Experimental results

C6H5NO2 (P-1, Z = 2, 295 K, diffraction) | lab-measured | unit cell volume 277.6 Å³, or 9.91 Å³ per atom
Sr3Cr2O8 (trigonal R-3m, R-3m, hexagonal axes, Z = 3, 300 K, powder XRD) | lab-measured | unit cell volume 542.3 Å³, or 13.91 Å³ per atom
AgH6C3SN2 (P-1, Z = 2, 293 K, diffraction) | lab-measured | unit cell volume 294 Å³, or 11.31 Å³ per atom
DyH5C4SN2O7 (P21/c, 80 atoms per cell, 293 K, diffraction) | lab-measured | unit cell volume 831.8 Å³, or 10.40 Å³ per atom
NaClO4 (H0_5 type, cubic, F-43m, 24 atoms per cell, 618 K) | lab-measured | unit cell volume 368.6 Å³, or 15.36 Å³ per atom
LiBeN (P21/c, Z = 4, diffraction) | lab-measured | unit cell volume 102.9 Å³, or 8.58 Å³ per atom
Zr5Al3 (W5Si3 type, I4/mcm, 32 atoms per cell) | lab-measured | unit cell volume 658.7 Å³, or 20.59 Å³ per atom
NaZn2HSe2O7 (Pnma, Z = 4, 298 K, diffraction) | lab-measured | unit cell volume 674.4 Å³, or 12.97 Å³ per atom
C6H9O2N3 (P212121, Z = 4, 105 K, diffraction) | lab-measured | unit cell volume 701.2 Å³, or 8.77 Å³ per atom
BiVO4 (tetragonal scheelite type, I41/a, Z = 4) | lab-measured | unit cell volume 310.5 Å³, or 12.94 Å³ per atom
MnCO3 (R-3c, hexagonal axes, 30 atoms per cell, diffraction) | lab-measured | unit cell volume 308.4 Å³, or 10.28 Å³ per atom
Li8PbO6 (R-3, hexagonal axes, 45 atoms per cell, diffraction) | lab-measured | unit cell volume 415.9 Å³, or 9.24 Å³ per atom